Computed values

K3CuPd2F9 [C2/m] was studied in r2SCAN, where its cohesive energy equals 3.70 eV/atom and its density equals 4.25 g/cm³.
Heusler Ru2MnGa was studied in r2SCAN, where its shear modulus equals 132 GPa, its Young's modulus equals 331 GPa, its Poisson ratio equals 0.25, its density equals 10.3 g/cm³, its hydrostatic bulk modulus equals 225 GPa and its universal anisotropy index equals 0.42.
Within r2SCAN+rVV10, amorphous Si–Ca–O (26.2 at.% Si, 10.7 at.% Ca and 63.1 at.% O) (remark: a learned potential made the glass) is found to have a mean Born charge (Ca) of 2.34 e, a mean Born charge (O) of -1.69 e and a mean Born charge (Si) of 3.13 e.
CsAc(TeO3)2 [C2/c] was studied in r2SCAN, where its electrons per atom (filled shells, Te 5s) equals 1.2, its band centre from the valence band top (filled shells, Te 5s) equals -7.92 eV, its electrons per atom (filled shells, Te 5p) equals 2.0, its band centre from the valence band top (filled shells, Te 5p) equals -3.75 eV, its electrons per atom (filled shells, O 2p) equals 4.9 and its band centre from the valence band top (filled shells, O 2p) equals -1.96 eV.
Within HSE06 with spin–orbit coupling, electrons in Ba2BiVO6 [Cmc21] is found to have a Seebeck coefficient at 900 K (doping 1e+18 per cm³) of -678 μV/K, a Seebeck coefficient at 900 K (doping 1e+19 per cm³) of -480 μV/K, a Seebeck coefficient at 900 K (doping 1e+20 per cm³) of -281 μV/K and a Seebeck coefficient at 900 K (doping 1e+21 per cm³) of -77 μV/K.
CdIn4P4Se [R3m] was studied in HSE06 with spin–orbit coupling, where its undoped Seebeck coefficient (a, 900 K) equals -488 μV/K and its undoped Seebeck coefficient (c, 900 K) equals -661 μV/K.
Within HSE06, Mn2NbO3(PO4) [Cm] is found to have a sizes of the largest moments within atomic spheres (Mn) of 4.14 μB.
Within PET-OMat-S (machine-learned potential), Cu3Au2AgPb2 [Amm2] (remark: without LO-TO splitting) is found to have a highest zone-center phonon frequency of 185 cm-1.
Within PET-OMat-S (machine-learned potential), Au2AgNiIn2 [P-4m2] is found to have a formation energy of 0.00 eV/atom.
Zr(SeO3)2 [P-3m1] was studied in r2SCAN+rVV10, where its formation energy equals -1.78 eV/atom. In experiments on Zr(SeO3)2 (phase not stated), the formation enthalpy is -1609.5 kJ/mol (298.15 K, HF solution calorimetry).
Within PBEsol, PbSiO4 [P2/c] is found to have a bulk modulus of 184 GPa.
A fluorine-for-sulfur substitution in HgBeS2 [I-42d] was studied in HSE06, where its transition level above valence band (+1/-1) equals 1.72 eV and its transition level below conduction band (+1/-1) equals 0.77 eV.
Within r2SCAN+rVV10, K6BaI8 [Fm-3m] is found to have a nearest neighbours (Ba–I) of 3.43 Å and a nearest neighbours (K–I) of 3.51 Å.
Sc6Fe2Sn [Immm] was studied in r2SCAN, where its states at the Fermi level equals 0.73 per eV per atom.
ScIn(AsO4)2 [I-4m2] was studied in r2SCAN, where its powder d equals 1.01 pm/V, its largest d with pump and harmonic polarised alike equals 1.37 pm/V and its Miller ratio equals 0.048 pm/V.
Within evGW0@r2SCAN, KTaN2 [I-42d] is found to have a calculated band gap of 3.75 eV. When KTaN2 (Pbca) is measured, the band gap is 2.5 eV (powder, diffuse reflectance).
LaPdSn [P63/mmc] was studied in r2SCAN, where its formation energy equals -0.93 eV/atom.
La2Pd2Cu3 [C2/m] was studied in r2SCAN, where its elastic constant (C46) equals 4.6 GPa.
Within HSE06, O vacancy in MgSO4 [Pnma] (site 8d at 0.12 0.07 0.34) (remark: further charges may be stable) is found to have a transition level above valence band (+2/0) of 2.02 eV and a transition level below conduction band (+2/0) of 5.82 eV.
Y6In2O(1 1 1) [Fm-3m] (top layer half a plane of O, then Y3In) was studied in r2SCAN, where its outer atoms move out from slab middle (O) equals -0.52 Å.
Within r2SCAN, Ba as a dilute alloying solute in HfPdSb [Pnma] (remark: it replaces Hf) is found to have a heat of solution at saturation of 1.72 eV and a change of volume of 21.4 Å³ per solute atom.
Within r2SCAN, YRh6Ge4 [P-6m2] is found to have a bulk modulus of 197 GPa.
ZrNBr [P4/nmm] was studied in HSE06, where its calculated smallest direct gap equals 3.416 eV.
Within r2SCAN+rVV10, the gold(001)/beryllium oxide (11−20) interface (remark: this method failed a lab check: a work of adhesion's change between two substrates) is found to have a work of separation of 0.55 J/m², a work of adhesion (at most twice the metal's surface energy) of 0.55 J/m² and a contact angle of 127 degrees.